With r2SCAN+rVV10 with HSE06 band edges, we obtain for N on the Te site (NTe) in BiInTeS2 (P2_1/m) (in the growth that favours it most) an E_form at the VBM (q = +1) of 2.98 eV and an E_form at the VBM (q = -1) of 3.87 eV.

Calculations on SrGaAl (P-6m2) with r2SCAN yield a bare conduction-electron plasma energy Ep of 3.76 eV, a minimum Drude plasma frequency over polarization directions of 2.70 eV, a lowest plasmon energy of 11.56 eV, a plasmonic FOM (−Re ε/Im ε) at 633 nm of 0.37, a solar absorptance αs (opaque) of 52 % and a daylight transmittance of a 10 nm film of 52 %.

With r2SCAN, we obtain for Tm2O2S (P-3m1) (at 300 K) a phonon thermal conductivity in the a direction inside one 100 nm grain of 11 W/m-K, a κL ∥ b (within one 100 nm grain) of 11 W/m-K and a lattice contribution to the thermal conductivity along c within one grain of size 100 nm of 5.1 W/m-K.

With PBEsol, we obtain for ordered CaPd2Si0.5Ge0.5Bi (Amm2) a DOS near EF (about ±0.2 eV) of 0.481 states/eV per atom.

Calculations on N vacancy in Si2(CN2)N2 (Aea2) (site 8b at 0.03 0.09 0.06) with r2SCAN with HSE06 band edges (remark: further charges may be stable) yield a (1+/0) level relative to the valence band maximum of 2.94 eV, a (1+/0) level's depth below the conduction band minimum of 2.83 eV, a (0/1−) level relative to the valence band maximum of 3.94 eV and a (0/1−) level's depth below the conduction band minimum of 1.83 eV.

Calculations on MgGeAs2O8 (C2/m) with r2SCAN yield an average volume per atom of 11 A^3/atom.

Calculations on NaCdPO4 (Pnma) with r2SCAN+rVV10 yield a net magnetization of 0.0 μB/atom.

With r2SCAN, we obtain for the 99Ru Mössbauer spectrum of RuIrGaAl (Pmmm) a Ru isomer shift relative to Ru metal of -0.55 mm/s, an e²qQ for Ru of -0.34 mm/s, a main component Vzz of the EFG tensor at Ru of -4.36 ×10²¹ V/m² and a ruthenium electric field gradient (EFG) asymmetry parameter of 0.29.

Calculations on Zn2TiWO6 (R3) with r2SCAN+U yield a zinc 3d occupation number per atom of 9.9, an occupied Zn 3d band centre relative to the VBM of -6.42 eV, a titanium 3d occupation number per atom of 1.9, an occupied Ti 3d band centre relative to the VBM of -5.23 eV, a tungsten 5d occupation number per atom of 3.5 and an occupied W 5d band centre relative to the VBM of -4.20 eV.

With r2SCAN, we obtain for CrPd14Cu (P4/mmm) a distance between the nearest chromium and palladium atoms of 2.71 angstrom, a distance between the nearest palladium and copper atoms of 2.71 angstrom and a shortest Pd–Pd bond length of 2.71 angstrom.

Calculations on Mg2Ga2O5 (P2/m) with r2SCAN yield a mass density of 4.98 g/cm³, an E_hull (compound itself excluded from the hull) of 31 meV/atom and an energy of cohesion of 5.08 eV/atom.

With r2SCAN, we obtain for GdAu2O4 (C2/c) an oxygen 2p occupation number per atom of 4.9 and an occupied O 2p band centre relative to the VBM of -4.18 eV.

Calculations on Pb7Bi4Se13 (C2/m) with RPBE (remark: it relaxed far from the starting structure) yield an average volume per atom of 33 A^3/atom. In the lab, it shows a volume of 28.80 Å³/atom (300 K, diffraction).

Calculations on Sr2ZrVO6 (P2_1/c) with r2SCAN+U yield a net magnetization of 0.1 μB/atom.

Calculations on BaLaF6 (P-1) with r2SCAN yield a net magnetization of 0.1 μB/atom.

With r2SCAN, we obtain for Nb (Fddd) a bare conduction-electron plasma energy Ep of 7.75 eV, a minimum Drude plasma frequency over polarization directions of 7.10 eV, a lowest plasmon energy of 12.31 eV, a plasmonic FOM (−Re ε/Im ε) at 633 nm of 0.09, a solar absorptance αs (opaque) of 32 % and a daylight transmittance of a 10 nm film of 14 %. Measurements on Nb (Im-3m) find a plasma energy of 7.21 eV (from infrared Drude fit, optical).

With PBEsol, we obtain for BeAg2SiTe3S (P1) a calculated minimum direct band gap of 1.059 eV.

With r2SCAN+rVV10, we obtain for amorphous B54Si46 oxide (remark: a learned potential made the glass) a harmonic lattice specific heat CV at 500 K of 1.08 J/(g K) and a harmonic lattice specific heat CV at 600 K of 1.17 J/(g K).

Calculations on Cs2TlIrBr6 (Fm-3m) with r2SCAN+rVV10 yield a formation energy from the elements of -1.2 eV/atom.

With r2SCAN+rVV10, we obtain for Ba3LaBiS6 (R-3c) a Ba phonon band center of 83 1/cm, a La phonon band center of 111 1/cm, a Bi phonon band center of 91 1/cm and a S phonon band center of 188 1/cm.

Calculations on Y2BiO5 (P-1) with r2SCAN+rVV10 yield a calculated minimum vertical gap between the valence and conduction bands of 1.29 eV.

With HSE06, we obtain for MoCuZn (P4mm) an average volume per atom of 14 A^3/atom.

With r2SCAN+rVV10 with HSE06 band edges, we obtain for a vertical molybdenum diselenide/Mo0.25W0.75Te2 heterostructure of monolayers a conduction band discontinuity ΔEc (positive if higher in MoSe2) of -0.153 eV.

With r2SCAN+U, we obtain for BaAgCu2F8 (I-4) a magnetization of 0.073 T and a spin polarization at the Fermi level of 100 %.

With G0W0+BSE, we obtain for Sr2SnO4 (P2_1/m) (at 4 GPa) a binding energy E_bind of the lowest momentum-direct exciton of 0.781 eV, a spectral position of the lowest-energy bright exciton of 3.925 eV and a refractive index n at 589 nm with electron-hole interaction of 1.886.

With r2SCAN with HSE06 band edges, we obtain for a P antisite on the F site (PF) in BaZnPF (P4/nmm) (remark: further charges may be stable) a (0/1−) level relative to the valence band maximum of 0.96 eV and a (0/1−) level's depth below the conduction band minimum of 0.27 eV.

Calculations on Li4Sc2O5 (Cmmm) with HSE06 yield a calculated band gap of 5.1 eV.

With r2SCAN+rVV10, we obtain for KLiSnAs2 (C2/m) an energy above the hull (EAH) of 14 meV/atom, an energy of cohesion of 2.95 eV/atom, a mass density of 3.79 g/cm³ and a formation energy with SOC of -0.527 eV/atom.

Calculations on Ti7In3 (C2/m) with r2SCAN yield a product of resistivity and electron mean free path along the least favourable axis of 47.2 ×10⁻¹⁶ Ω m².

With r2SCAN, we obtain for V4Cr (R-3m) (+2.25% shear strain between [11-20] and [0001]) a lowest Γ-point phonon frequency excluding acoustic modes (imaginary reported as negative) of 212.9 1/cm.

Calculations on VSn2TaSe8 (P2/m) with r2SCAN+D3(BJ) yield an avg. distance from Se to its 3 NNs of 2.643 angstrom.

With r2SCAN, we obtain for La2ScInO6 (P21/c) an elastic modulus c44 of 88.4 GPa, an elastic modulus c55 of 75.2 GPa, an elastic modulus c66 of 71.6 GPa, an elastic modulus c15 of -0.7 GPa, an elastic modulus c25 of -3.3 GPa and an elastic modulus c35 of 2.1 GPa.